formula	symmetry	case	theory	remark	result	measured
FeMo2W	Cmmm	-	r²SCAN	-	energy above hull (E_hull) 91 meV/atom; E_coh 5.89 eV per atom; density of states at the Fermi energy 0.51 per eV per atom; bare Sommerfeld coefficient 4.80 mJ/(mol K²); density 12.07 g/cm3; SOC-corrected formation energy 0.092 eV per atom	-
Sc3Se5	C2/m	-	PET-MAD, harmonic, at constant volume, on a structure that the potential relaxed and DFT didn't	-	harmonic phonon heat capacity at 298 K calculated with a machine-learned potential 189.6 J/(mol K)	-
Y5Si3	I4/mcm	-	r²SCAN	-	energy above hull (E_hull) 62 meV/atom; E_coh 5.05 eV per atom; density of states at the Fermi energy 0.93 per eV per atom; bare Sommerfeld coefficient 17.60 mJ/(mol K²); density 4.52 g/cm3	Y5Si3 (P63/mcm): Sommerfeld coefficient = 22.16 mJ/(mol K²) (low-temperature specific heat), density = 4.56 g/cm³ (X-ray)
Ta2HfB4	Immm	-	a learned potential, quasi-harmonic to first order, at constant pressure, without any electrons' part, on a structure that the potential relaxed and DFT didn't	-	Cp at 300 K (MLIP) 124.6 J/(mol K)	-
DyMnCu4P3	Pnma	-	r²SCAN	-	energy above hull (E_hull) 0.0 meV/atom; density of states at the Fermi energy 0.05 per eV per atom; bare Sommerfeld coefficient 0.99 mJ/(mol K²); density 7.32 g/cm3; total moment (4f moments not included) 0.00 μB per formula unit	-
PbTaTi2	P4/mmm	-	r²SCAN	-	min. optical phonon freq. at Γ (imag. as negative) 100.7 cm^-1; αV/3 (300 K) 9.022 ppm/°C; Grüneisen parameter at 300 K 1.657; CP(T = 300 K) 97.44 J/(mol K); absolute entropy at 298.15 K 139.00 J/(mol K)	-
CoTi5Sb2	I4/mcm	-	r²SCAN	-	energy above hull (E_hull) 40 meV/atom; E_coh 4.63 eV per atom; density of states at the Fermi energy 0.94 per eV per atom; bare Sommerfeld coefficient 17.84 mJ/(mol K²); density 6.50 g/cm3; SOC-corrected formation energy -0.474 eV per atom	-
LaCoZnGa2	I-4m2	-	PBEsol+DMFT	-	Sommerfeld coefficient 34.205 mJ/(mol K²)	-
Si2GeSn	P-4m2	-	GGA-PBEsol	-	min. optical phonon freq. at Γ (imag. as negative) 72.57 cm^-1; αV/3 (300 K) 4.195 ppm/°C; α⊥c(300 K) 4.112 ppm/°C; CTE ∥ c at 300 K 4.362 ppm/°C; Grüneisen parameter at 300 K 0.573; CP(T = 300 K) 88.40 J/(mol K)	-
ErSeO3Cl	Pnma	-	r²SCAN	-	heat capacity at constant volume (50 K) 34.2 J/(mol K); heat capacity at constant volume (100 K) 69.0 J/(mol K); heat capacity at constant volume (200 K) 103.2 J/(mol K); heat capacity at constant volume (298 K) 120.0 J/(mol K); heat capacity at constant volume (600 K) 139.8 J/(mol K); heat capacity at constant volume (1000 K) 145.8 J/(mol K)	-
IrRhMg2	Cm	-	r²SCAN	-	energy above hull (E_hull) 31 meV/atom; E_coh 4.40 eV per atom; density of states at the Fermi energy 0.28 per eV per atom; bare Sommerfeld coefficient 2.60 mJ/(mol K²); density 9.34 g/cm3; SOC-corrected formation energy -0.396 eV per atom	-
Ti6AsPO	Cm	-	PBEsol+DMFT	-	Sommerfeld coefficient 17.991 mJ/(mol K²)	-
Fe4NaSb12	Im-3	double counting: fixed, bands: pbesol, kelvin: 600	PBEsol+DMFT at 600 K with a fixed double counting	-	magnetic-ion PDOS normalized to the total DOS at the poorer DMFT gap edge (0 when the gap is absent or determined by a wide band) 0.00 %; electronic heat capacity coefficient by DMFT 148 mJ/(mol K²)	Fe4NaSb12 (Im-3): Sommerfeld coefficient = 145 mJ/(mol K²) (below 14 K, from the heat capacity, on a polycrystal)
BaSrCu2	P-6m2	-	r2SCAN+rVV10	-	energy above hull (E_hull) 5 meV/atom; E_coh 3.14 eV per atom; density of states at the Fermi energy 0.56 per eV per atom; bare Sommerfeld coefficient 5.24 mJ/(mol K²); density 4.48 g/cm3	-
Ba2CuGe3	Fmmm	-	r²SCAN	-	energy above hull (E_hull) 0.0 meV/atom; E_coh 3.87 eV per atom; density of states at the Fermi energy 0.15 per eV per atom; bare Sommerfeld coefficient 2.04 mJ/(mol K²); density 5.77 g/cm3	-
EuSeO3Cl	Pnma	-	r²SCAN	-	heat capacity at constant volume (50 K) 39.0 J/(mol K); heat capacity at constant volume (100 K) 73.8 J/(mol K); heat capacity at constant volume (200 K) 106.2 J/(mol K); heat capacity at constant volume (298 K) 122.4 J/(mol K); heat capacity at constant volume (600 K) 141.0 J/(mol K); heat capacity at constant volume (1000 K) 146.4 J/(mol K)	-
Ag3Sn with Ni on 4 of 18 Ag sites and Sb on 1 of 6 Sn sites	-	-	r²SCAN	it fails the test of stability	volume change on formation from the elements -7.57 %; enthalpy of formation 0.0142 eV/atom; formation energy relative to competing phases 0.11 eV/atom	-
Y4ScP5	I4/m	-	r²SCAN	-	energy above hull (E_hull) 22 meV/atom; E_coh 5.56 eV per atom; density of states at the Fermi energy 0.08 per eV per atom; bare Sommerfeld coefficient 1.9 mJ/(mol K²); density 4.16 g/cm3	-
amorphous Ta36Bi14Te50 oxide	-	-	r2SCAN+rVV10	a learned potential made the glass	vibrational entropy S_vib at 300 K 2.79 k_B per atom; zero-point energy (ZPE) 64.1 meV/atom	-
gamma0-lithium zinc silicate (Li2ZnSiO4)	-	-	r²SCAN	-	heat capacity at constant volume (50 K) 13.6 J/(mol K); heat capacity at constant volume (100 K) 44.0 J/(mol K); heat capacity at constant volume (200 K) 100.8 J/(mol K); heat capacity at constant volume (298 K) 136.0 J/(mol K); heat capacity at constant volume (600 K) 177.6 J/(mol K); heat capacity at constant volume (1000 K) 191.2 J/(mol K)	-
Ca3ZnGe5O14	P321	-	r²SCAN	-	heat capacity at constant volume (50 K) 71 J/(mol K); heat capacity at constant volume (100 K) 191 J/(mol K); heat capacity at constant volume (200 K) 343 J/(mol K); heat capacity at constant volume (298 K) 428 J/(mol K); heat capacity at constant volume (600 K) 524 J/(mol K); heat capacity at constant volume (1000 K) 554 J/(mol K)	-
lanthanum fluoride (LaF3)	Pnma	-	r2SCAN, quasi-harmonic to first order, at constant pressure, with the electrons' part, if any	-	Cp(300 K) from r2SCAN 90.0 J/(mol K)	LaF3 (P-3c1): heat capacity = 90.29 J/(mol K) (298 K)
NbTa5Te12	C2/m	-	r2SCAN+rVV10	-	energy above hull (E_hull) 38 meV/atom; E_coh 4.77 eV per atom; density of states at the Fermi energy 0.59 per eV per atom; bare Sommerfeld coefficient 25.2 mJ/(mol K²); density 8.49 g/cm3	-
PbTiB2O6	R-3	-	harmonic phonons in HSE06 (as a correction to r2SCAN's)	-	vibrational entropy at 298 K (HSE06) 181 J/(mol K); lattice heat capacity at 298 K from HSE06 harmonic phonons 161 J/(mol K); upper edge divided by lower edge of the lowest-frequency gap in the HSE06 phonon spectrum (set to 1 without a gap) 1.17; highest Γ-point phonon frequency without LO-TO splitting (HSE06) 1244 cm^-1; HSE06 imaginary soft-mode frequency (most negative value, 0 if none) 0 cm^-1; lowest ω_opt(Γ) from HSE06 (< 0 if imaginary) 58 cm^-1	-
BiAlB2O6	R-3	-	r2SCAN, harmonic, at constant volume	-	CV(298 K) from r2SCAN harmonic phonons 155 J/(mol K)	-
MnAlB	C2/m	+1.2% biaxial strain in the (001) plane	PBEsol+DMFT	-	Sommerfeld coefficient 3.876 mJ/(mol K²)	-
Au6Cu5Mg	Immm	-	r²SCAN	-	energy above hull (E_hull) 20 meV/atom; E_coh 3.62 eV per atom; density of states at the Fermi energy 0.29 per eV per atom; bare Sommerfeld coefficient 8.2 mJ/(mol K²); density 14.13 g/cm3; SOC-corrected formation energy -0.160 eV per atom	-
cubic barium stannate (BaSnO3)	Pm-3m	-	r²SCAN	-	heat capacity at constant volume (50 K) 20.5 J/(mol K); heat capacity at constant volume (100 K) 53.0 J/(mol K); heat capacity at constant volume (200 K) 87.5 J/(mol K); heat capacity at constant volume (298 K) 103.0 J/(mol K); heat capacity at constant volume (600 K) 118.0 J/(mol K); heat capacity at constant volume (1000 K) 122.0 J/(mol K)	-
Pt9CuGa2	P4/mmm	-	r²SCAN	-	energy above hull (E_hull) 38 meV/atom; E_coh 5.39 eV per atom; density of states at the Fermi energy 0.91 per eV per atom; bare Sommerfeld coefficient 25.7 mJ/(mol K²); density 18.35 g/cm3; SOC-corrected formation energy -0.301 eV per atom	-
Ta3Lu2N4	P63/mmc	-	a learned potential, harmonic, at constant volume, without any electrons' part, on a structure that the potential relaxed and DFT didn't	-	harmonic phonon heat capacity at 298 K calculated with a machine-learned potential 176.4 J/(mol K)	-
LaZnAl3	I4mm	-	r²SCAN	-	energy above hull (E_hull) 0.0 meV/atom; E_coh 3.71 eV per atom; density of states at the Fermi energy 0.27 per eV per atom; bare Sommerfeld coefficient 3.20 mJ/(mol K²); density 4.66 g/cm3	-
In2ZnSe3S	P1	-	r2SCAN+rVV10	-	heat capacity at constant volume (50 K) 63.0 J/(mol K); heat capacity at constant volume (100 K) 115.5 J/(mol K); heat capacity at constant volume (200 K) 154.0 J/(mol K); heat capacity at constant volume (298 K) 164.5 J/(mol K); heat capacity at constant volume (600 K) 172.2 J/(mol K); heat capacity at constant volume (1000 K) 173.6 J/(mol K)	-